First-principles data

formula, space group, case, functional, remark, result, experiment
Ba3BiN, "P63/mmc, no. 194", -, r²SCAN's bands fitted to HSE06's (with spin-orbit coupling), -, "energy gap Eg of the band structure used, at the HSE06+SOC level 1.02 eV", -
Ni2SiO4 spinel, -, +1.6% (110) biaxial strain, rigid-ion Morse (force field), -, volume 10 Å³ per atom, "unstrained Ni2SiO4 (Fd-3m): volume 9.30 Å³/atom (296 K, diffraction)"
Na2In2ZrS6, "C2/m, no. 12", -, r²SCAN shifted to the HSE06 gap, -, static refractive index n(0) 2.45; high-frequency dielectric constant 6.01; RI at 589 nm 2.71; long-wavelength Δn 0.264; birefringence at 589 nm 0.452; photon energy hν at the 1 per micron onset of direct absorption 2.42 eV, -
La2Au4Zn3In, "P-4m2, no. 115", -, r2SCAN meta-GGA, -, number of electrons in occupied 3d states per Zn atom 10; mean energy of the filled zinc 3d states measured from the Fermi level -7.44 eV; number of electrons in occupied 5s states per In atom 1.4; mean energy of the filled indium 5s states measured from the Fermi level -5.76 eV; number of electrons in occupied 5p states per In atom 2.7; mean energy of the filled indium 5p states measured from the Fermi level -2.77 eV, -
Nb2GaC, "R-3m, no. 166", "point defect Pb_Ga, sublattice concentration 1/7", r²SCAN+SOC, -, DOS near EF (about ±0.4 eV) 0.479 states/eV per atom, -
Hf2Mo, "Cmcm, no. 63", in the unit cell of Ta2Mo, HSE06 hybrid DFT, -, calculated band gap Eg 0.0 eV, -
ScMn2, Fd-3m, -, r2SCAN meta-GGA, -, magnetic moment per atom 0.0 μB per atom, -
hexagonal LiO, "P63/mmc, no. 194", P63/mmc symmetry prior to optimization, TM, -, calculated band gap Eg 2.3 eV, "optical gap 3.0 eV (powder, 295 K, UV/Vis diffuse reflectance)"
SrRuZn3, "Pm-3m, no. 221", -, r2SCAN meta-GGA, -, electronic density of states at the Fermi level N(EF) 0.35 per eV per atom, -
V6Pd2CuAu, "Amm2, no. 38", -, vdW-DF2, -, DOS near EF (about ±0.4 eV) 0.971 states/eV per atom; ΔH_mix relative to V3PdCu (I4mm) and V3PdAu (I4mm) 8.705 meV per atom, -
HfCu4Ag, F-43m, -, r2SCAN meta-GGA, "metallic, and in good metals electrons carry most of the heat", ratio of bulk modulus to shear modulus 2.17; longitudinal sound velocity 4.85 km s⁻¹; transverse acoustic velocity 2.59 km s⁻¹; mean sound velocity vm 2.90 km s⁻¹; θ_Debye 360 K; minimal lattice thermal conductivity (k_min) 0.97 W/(m K), -
ScTiCoRu, F-43m, -, r2SCAN meta-GGA, -, interband ε2 at 0.5 eV 43; interband ε2 at 0.75 eV 42; interband ε2 at 1 eV 29; interband ε2 at 1.25 eV 25; interband ε2 at 1.5 eV 24; interband ε2 at 2 eV 24, -